Calculated properties

Calculations on hexagonal Nb$_2$CuZn$_3$(10-10) surface in P6$_3$/mmc (film thickness 4.3 Å) with r²SCAN yield an electronic DOS in a window of about ±0.2 eV centered on the Fermi energy of 0.621 states/eV per atom. Calculations on SrIn2SnCl6 in R3 with r²SCAN+SOC yield a spin splitting of the valence band of 0.00 meV and a conduction-band spin splitting of 0.00 meV. Calculations on orthorhombic WNbSr$_{2}$N$_{5}$ in #36 (absolute temperature 600 K) with r²SCAN yield a median free path ℓ of the phonons that carry heat of 8.2 nm, a thermal-conductivity-weighted median phonon group velocity of 2.5 km/s and a τ$_{median}$ of heat-conducting phonons of 3.2 ps. With HSE, we obtain for CoLa$_2$PbSrTe$_2$O$_{12}$ in R3, no. 146 (same cell size and shape as BaSrLa$_2$CoTe$_2$O$_{12}$) a mean NN distance of 2.057 angstrom and a mean distance between the lead site and the 12 closest atoms of 2.990 angstrom. Calculations on monoclinic MoSbO$_5$ in C2/c with r²SCAN+rVV10 yield a mean atomic volume of 13 Å^3/atom. With r²SCAN, we obtain for tetragonal SrPt$_2$Ge$_2$ in P4/nmm a density of 10.5 g/cm3. With HSE, we obtain for orthorhombic Hg$_3$STe$_2$(010) surface in Cmc2$_1$ (film thickness 11.5 Å) a calculated VBM–CBM gap of 1.1 eV. Calculations on wolframite-type magnesium tungsten oxide with r²SCAN yield a B/G ratio of 2.23, a v$_l$ of 5.89 km/s, a transverse sound velocity of 3.12 km/s, an average sound velocity of 3.49 km/s, a Θ$_D$ of 468 K and a minimum phonon thermal conductivity of 1.4 W/(m·K). With r²SCAN, we obtain for monoclinic ScPd$_8$Ag$_2$ in C2/m an absorption cross section per particle volume (C$_{abs}$/V) for a small sphere immersed in water, 400 to 700 nm of 16 μm²/μm³ and an absorption cross section per particle volume (C$_{abs}$/V) for a small sphere immersed in water, 700 to 1350 nm of 4.3 μm²/μm³. Calculations on trigonal Sr$_3$InTi$_2$O$_9$ in P-3m1 with r²SCAN yield an indium 5s occupation number per atom of 0.5, an occupied In 5s band center relative to the Fermi level of -5.33 eV, an indium 5p occupation number per atom of 0.7, an occupied In 5p band center relative to the Fermi level of -3.36 eV, a titanium 3d occupation number per atom of 2.0 and an occupied Ti 3d band center relative to the Fermi level of -3.02 eV. With r²SCAN, we obtain for orthorhombic Pd$_3$Au$_2$Cd in Cmmm a mean atomic volume of 16 Å^3/atom. With r²SCAN, we obtain for orthorhombic YZrZn$_3$ in Cmcm (remark: metallic, and in good metals electrons carry most of the heat) a B/G ratio of 1.83, a v$_l$ of 4.88 km/s, a transverse sound velocity of 2.74 km/s, an average sound velocity of 3.05 km/s, a Θ$_D$ of 338 K and a minimum phonon thermal conductivity of 0.80 W/(m·K). With HSE06+SOC, we obtain for conduction-band electrons in tetragonal CuMg$_2$AlSe$_4$ in I-42m a maximum PF/τ at 900 K with a Seebeck coefficient of at least 100 μV/K in magnitude of 8.7 ×10¹⁰ W/(m K² s). Measurements on BiVO4 (monoclinic scheelite (clinobisvanite), C2/c) find a highest zone-centre phonon of 826 cm⁻¹ (powder, Raman spectroscopy). With LDA, we obtain for tetragonal scheelite BiVO4 in I41/a (remark: without LO-TO splitting) a highest Γ-point phonon frequency of 825 cm^-1. With r²SCAN+rVV10, we obtain for trigonal Bi$_4$MgTe$_7$ in P-3m1 (temperature: 300 K) a single-grain lattice thermal conductivity κ$_l$ (a axis, 100 nm grain) of 1.4 W/(m·K), a phonon thermal conductivity in the b direction inside one 100 nm grain of 1.4 W/(m·K) and an intragranular κ$_{lat}$ along the c axis (grain size 100 nm) of 0.28 W/(m·K). Calculations on tetragonal LaLuScMg$_3$ in I4/mmm with r²SCAN yield an electronic DOS in a window of about ±0.4 eV centered on the Fermi energy of 0.998 states/eV per atom. Calculations on grattarolaite (Fe$_3$O$_3$(PO$_4$)) with r²SCAN+U shifted to the HSE06 gap yield a refractive index in the long-wavelength limit of 1.96, a high-frequency dielectric constant of 3.86, a n at 589 nm of 2.03, a Δn (long-wavelength limit) of 0.034, a birefringence at a wavelength of 589 nm of 0.039 and a reciprocal dispersive power of 18. With GGA-PBEsol, we obtain for hexagonal LiSrSb in P6$_3$/mmc (remark: doubtful) a one-third of the trace of the high-frequency dielectric tensor of 10.39 and a mean long-wavelength refractive index of 3.224. Calculations on orthorhombic SrMg$_2$Cu in Cmcm with BEEF-vdW (remark: doubtful: the k-mesh, or the interpolation on it, may be too coarse) yield an electronic DOS in a window of about ±0.2 eV centered on the Fermi energy of 0.554 states/eV per atom. Calculations on triclinic KNa$_5$AlAs$_3$ in P-1 with HSE yield a calculated minimum direct energy gap of 1.42 eV. With r²SCAN, we obtain for trigonal MgIr$_2$Sn$_2$ in P-3m1 ((11-20) in-plane biaxial strain of -0.75%) a lowest optical phonon frequency at Γ (imaginary shown as negative) of 76.34 cm^-1. With r²SCAN, we obtain for monoclinic Ca$_2$Co$_2$Ge$_2$N in C2/m a cobalt 3d occupation number per atom of 7.8, an occupied Co 3d band center relative to the Fermi level of -2.49 eV, a germanium 4s occupation number per atom of 1.6, an occupied Ge 4s band center relative to the Fermi level of -8.98 eV, a germanium 4p occupation number per atom of 3.4 and an occupied Ge 4p band center relative to the Fermi level of -2.96 eV. With r²SCAN, we obtain for tetragonal Y$_3$Zn$_2$Ga in P4/mmm a ρ$_{0λ}$ along c of 19.57 10⁻¹⁶ Ω m². Experimentally, unstrained YOF (tetragonal, P4/nmm) has a refractive index of 1.728 (at 589 nm, middle principal value). Calculations on tetragonal YOF in P4/nmm (+1.5% shear strain between [110] and [001]) with GGA-PBEsol yield a lowest optical phonon frequency at Γ (imaginary shown as negative) of 130.3 cm^-1, a one-third of the trace of the high-frequency dielectric tensor of 3.454 and a mean long-wavelength refractive index of 1.858. When NaIO4 (I41/a) is measured, the refractive index is 1.743 (powder, at 589 nm, along c, grain immersion in white light). Calculations on scheelite-type sodium metaperiodate with HSE yield a high-frequency dielectric constant of 2.84, an index of refraction (n) of 1.69, a birefringence Δn of 0.038, a R (below E$_g$) of 0.065 and an electronic dipole polarizability of 7.60 Å³ per formula unit. With r²SCAN, we obtain for monoclinic BaAg$_2$Bi$_2$O$_6$ in C2/m a 450 nm reflectance of 12 %, a 550 nm reflectance of 13 %, a 633 nm reflectance of 12 % and a 650 nm reflectance of 13 %. Calculations on orthorhombic ThSe$_2$ (thorium(IV) selenide) in Pnma with HSE yield a calculated minimum direct energy gap of 1.23 eV, a calculated fundamental gap including spin–orbit effects of 1.03 eV and a calculated direct band gap with SOC of 1.03 eV. Calculations on tetragonal KGaSnS$_4$ in I-4 ((001) in-plane biaxial strain of +1.5%) with GGA-PBEsol yield a mean atomic volume of 28 Å^3/atom. With r²SCAN+U and HSE06, we obtain for triclinic MgV$_3$O$_6$ in P1 a largest ω$_{LO}$ among the polar modes of 776 cm^-1. Calculations on hexagonal CsPdH$_3$ in P6$_3$/mmc with LDA yield a mean atomic volume of 17 Å^3/atom. With r²SCAN, we obtain for orthorhombic Ba$_2$Ni$_2$Zn in Immm a CIELAB lightness L* of 76, a CIELAB red-green coordinate a* of 1, a b* of 0.00 and a CIELAB chroma of 1. Calculations on rhombohedral Bi$_{10}$Te$_3$ in R-3m with r²SCAN+D4 yield an E$_f$ of -0.1 eV/atom.